Simulation summary

| Formula | Space group | Case | expt. | Method | Remark | Formation enthalpy [eV atom⁻¹] |
|---|---|---|---|---|---|---|
| Li2NaInI4 | P2/m, no. 10 | - | - | PET-MAD-S 1.6 (machine-learned potential) | - | -1.28 |
| NdOCl | P4/nmm | - | formation enthalpy -1000 kJ/mol (powder, average of published experimental values) | r²SCAN+rVV10 | - | -3.47 |
| Ca2GaSi | Amm2, no. 38 | - | - | HSE06 hybrid DFT | doubtful: it includes the strain energy of another functional's geometry | -0.53 |
| ScZr3Mn8 | Cm | - | - | r2SCAN meta-GGA | - | -0.14 |
| FeNbTe5 | P2_1/m, no. 11 | - | - | r²SCAN+rVV10 | - | -0.27 |
| Sr2Mg7 | R-3m, no. 166 | - | - | r2SCAN meta-GGA | - | -0.07 |
| HfFe5 | F-43m, no. 216 | - | - | HSE06 hybrid DFT | - | -0.09 |
| Ti3MoS2Se6 | Pmm2, no. 25 | - | - | r²SCAN+D3(BJ) | - | -1.09 |
| Sc6Ag5Zn | Cmmm, no. 65 | - | - | r2SCAN meta-GGA | - | -0.29 |
| MgPo | F-43m, no. 216 | - | - | r²SCAN+rVV10 | - | -0.74 |
| Pd2GaTe | P2_1/c, no. 14 | - | - | r²SCAN+rVV10 | - | -0.50 |
| ZrMn0.5V0.5P | Pnma, no. 62 | randomly mixed alloy | - | r2SCAN meta-GGA | - | -1.13 |